DFT results

Compound  Symmetry  System  Functional  Remark  Result  expt.
FrPtCl₅F  Cm, monoclinic  -  PBEsol  doubtful: the cell and its end members may not have kept one structure  E_mix (ref. FrPtF₆ and FrPtCl₆, both R3̄m) -4.485 meV atom⁻¹  -
amorphous B0.6Hf0.4O1.7 on monolayer MoTe2  -  -  r2SCAN  a learned potential made the glass; this method failed its lab check  density of the dielectric 4.866 g/cm³; optical permittivity of the dielectric 2.815  -
ZrTiSnC  P3̄m1, trigonal  -  r2SCAN  -  PDOS(E_F) of zirconium 4d orbitals per eV per atom of Zr 0.61; PDOS(E_F) of titanium 3d orbitals per eV per atom of Ti 0.68; PDOS(E_F) of tin 5s orbitals per eV per atom of Sn 0.019; PDOS(E_F) of tin 5p orbitals per eV per atom of Sn 0.20; PDOS(E_F) of carbon 2p orbitals per eV per atom of C 0.049  -
Cu2MgO4  I41/a  -  Meep, on r2SCAN with the gap of HSE06  -  wire grid polarizer contrast ratio at 365 nm 33.5 dB; TM transmittance of the wire-grid polarizer at 365 nm 62 %  -
Ca₅Ge₂P₆  Pbam, orthorhombic  at a temperature of 300 K  r2SCAN  -  cutoff frequency for 50% of the phonon heat transport 67 cm-1; cutoff frequency for 90% of the phonon heat transport 159 cm-1  -
ordered Ga₀.₅Al₀.₅N  Cm, monoclinic  uniaxial strain ε = +2.25% along [100]  r2SCAN  -  lowest ω_opt(Γ) (< 0 if imaginary) 158.6 cm-1; relative permittivity ε_r (electronic contribution, averaged over directions) 4.803; n_∞ (orientational average) 2.192  Ga0.5Al0.5N (alloy, P63mc): electronic permittivity 4.4 (film, in the basal plane, infrared ellipsometry)
Ba3V2Se8  R-3m  -  r2SCAN+rVV10 shifted to the HSE06 gap  -  calculated energy difference ΔE (absorption onset minus band gap) 0.24 eV; photon energy at which the direct absorption coefficient reaches 10 μm⁻¹ 1.89 eV; direct contribution to the absorption coefficient at 589 nm 14 per μm; photovoltaic efficiency limit of a 0.5 μm film from direct optical transitions 23.1 %  -
PdSi2  Cmce  -  r2SCAN  -  worst-axis resistivity scaling figure of merit ρ_0 × λ 21.0 ×10⁻¹⁶ Ω m²  -